When hcp rhodium (P63/mmc) is calculated with DFT-LDA, the average volume per atom is 13.3 Å³ per atom. Experiment gives Rh (Fm-3m) a volume of 13.75 Å³/atom (diffraction).
We ran r2SCAN meta-GGA on Bi4La2O9 (C2) and found that its formation energy relative to the convex hull is 58 meV atom⁻¹, its cohesive energy (E_coh) is 4.92 eV/atom, its mass density is 8.25 g cm⁻³ and its formation energy E_f calculated with spin–orbit coupling (SOC) is -1.974 eV/atom.
We ran r2SCAN meta-GGA on Bi2O8Sr3 (R-3m) and found that its directionally averaged hole effective mass (harmonic mean) is 0.948 m_0.
When AgHfIn (Cmcm) is calculated with r2SCAN meta-GGA, the theoretical energy gap including spin-orbit interaction is 0.00 eV.
We ran r2SCAN meta-GGA on melilite-type Ge2OS6Sr2Zn and found that its most intense Raman peak is 391 cm^-1, its area % of the strongest Raman peak is 43, its Raman scattering efficiency S of the strongest mode is 740 ×10⁻⁹ per cm per sr, its Raman efficiency (total) is 1700 ×10⁻⁹ per cm per sr and its average electronic dielectric constant is 4.49.
We ran r2SCAN meta-GGA on Mg2AgGa3 (Fmmm) and found that its bandwidth of hyperbolic dispersion is 0.00 eV and its mean interband ε″ (800–2500 nm) is 31.
When rhombohedral tungsten disulfide is calculated with r²SCAN+rVV10, the single-axis rms displacement u_rms (W, 0 K) is 0.027 Å and the single-axis rms displacement u_rms (S, 0 K) is 0.043 Å.
When Ag3Br8In (C2/m) is calculated with r²SCAN+rVV10, the Vzz(In) is 6.99 ×10²¹ V/m², the EFG asymmetry (In) is 0.13, the modulus of the indium nuclear quadrupole coupling e²Qq/h is 130 MHz and the highest pure quadrupole resonance frequency of indium is 21.7 MHz.
When CrO6TeY (P-31c) (start: r²SCAN) is calculated with spin-polarised G₀W₀@r²SCAN (with r²SCAN+U's spin-orbit coupling added), the fundamental gap from one-shot GW on top of r2SCAN with SOC included is 4.32 eV, the CBM spin splitting (G0W0+SOC, r²SCAN starting point) is 0.00 eV and the position of the lowest empty d state relative to the CBM from r²SCAN-based G₀W₀ with spin-orbit coupling is 0.33 eV.
We ran r2SCAN meta-GGA on AuIr4Nb5 (P4/mmm) and found that its L* value is 80, its CIE 1976 a* coordinate is -3, its CIE 1976 b* coordinate is -1 and its chroma in the CIE L*a*b* colour space is 3.
We ran r2SCAN meta-GGA on AuCuMgSc (F-43m) and found that its bulk modulus K is 98 GPa.
When LaSiTa (P4/nmm) is calculated with PET-OMAD-S (machine-learned potential) (remark: without LO-TO splitting), the highest phonon wavenumber at q = 0 (without LO–TO splitting) is 317 cm^-1.
When MoSnTi2 (P4/mmm) is calculated with r2SCAN meta-GGA, the Im ε_inter at ħω = 0.5 eV is 44, the Im ε_inter at ħω = 0.75 eV is 32, the Im ε_inter at ħω = 1 eV is 33, the Im ε_inter at ħω = 1.25 eV is 35, the Im ε_inter at ħω = 1.5 eV is 27 and the Im ε_inter at ħω = 2 eV is 27.
When a Se-on-Al antisite defect (Se_{Al}) in AlAuSe2 (Ibam) is calculated with r²SCAN+rVV10 with HSE06 band edges (remark: further charges may be stable), the ε(0/−1) − Ev is 0.40 eV, the Ec − ε(0/−1) is 1.64 eV, the ε(−1/−3) − Ev is 1.39 eV and the Ec − ε(−1/−3) is 0.64 eV.
We ran PET-OMat-S+D3(BJ) (machine-learned potential) on BiInS5Sr2 (Cmc21) and found that its enthalpy of formation is -1.38 eV/atom.
We ran r2SCAN meta-GGA on Ti5MoFe4 (P4/mmm) and found that its enthalpy of formation is -0.16 eV/atom.